Calculated properties

Calculations on rhombohedral Se (space group R-3) (at 8 GPa) with r²SCAN+D3(BJ) yield a calculated band-gap energy of 0.86 eV. When Se (rhombohedral (Se6 rings), R-3) at ambient pressure is measured, the band gap is 1.9 eV.

With r2SCAN, we obtain for IrNd2K2O7 (space group #167) (absolute temperature 300 K) a frequency at which the normalised accumulated lattice thermal conductivity reaches 50% of 46 cm^-1 and a frequency at which the normalised accumulated lattice thermal conductivity reaches 90% of 123 cm^-1.

With r²SCAN+U, we obtain for vanadium dioxide(M1) a cell volume per atom of 9.9 Å³ per atom. As measured, VO2 (P21/c) has a volume of 9.84 Å³/atom (diffraction).

With HSE06, we obtain for Ge2V2O7 (space group C2/c) a clamped-ion dielectric permittivity ε(∞) of 3.49, a refractive index (RI) of 1.87, a birefringence Δn of 0.100, a reflectance R (hν < E_g) of 0.092 and an α_el of 15.2 Å³ per formula unit.

Calculations on spinel-type potassium tetracyanozincate with optB88-vdW yield an isotropic shear modulus of 3.47 GPa, an effective isotropic Young modulus Y of 9.86 GPa, a Poisson coefficient ν in the isotropic approximation of 0.419, a stiffness matrix element C11 of 26.9 GPa, a stiffness matrix element C12 of 17.0 GPa and a stiffness matrix element C13 of 17.0 GPa.

With r2SCAN, we obtain for SrSc4Pd5 (space group P4/mmm) an electron occupation of the 3d subshell per scandium atom of 1.7, an E_F-referenced center of mass of the occupied Sc 3d partial DOS of -2.44 eV, an electron occupation of the 4d subshell per palladium atom of 9.3 and an E_F-referenced center of mass of the occupied Pd 4d partial DOS of -3.52 eV.

Calculations on MgSb2H4F16 (space group #2) with r²SCAN+rVV10 yield an electron DOS effective mass of 0.90 m0, an effective density of states at the conduction band edge at 300 K of 2.1e+19 cm⁻³, an energy offset of the second conduction band from the first of 0.73 eV, an effective mass of a hole (m*_h) of 25 m0, a hole density-of-states effective mass of 25 m0 and an effective density of states in the valence band at 300 K of 3.2e+21 cm⁻³.

With r2SCAN, we obtain for the (001) surface plane of LaSc3(BO3)4 (lanthanum scandium borate) (space group #15) (O-terminated, with O and B beneath and, on the other side, terminated by 2 O, with Sc beneath) a mean E_surf of 0.92 J/m², an energy of occupied surface states above the valence band maximum of 0.71 eV and a mean tensile surface stress τ (in-plane average) of 1.3 N/m.